D019 Ni3Sn; DFT (PBEsol); calculated bandgap: 0.00 eV [experimental value: band gap = 0 eV (a metal, no gap)]
ZrRh2Cu [#123]; DFT (r2SCAN); reflectance (λ = 450 nm): 62 %; reflectance (λ = 550 nm): 59 %; reflectance (λ = 633 nm): 53 %; reflectance (λ = 650 nm): 52 %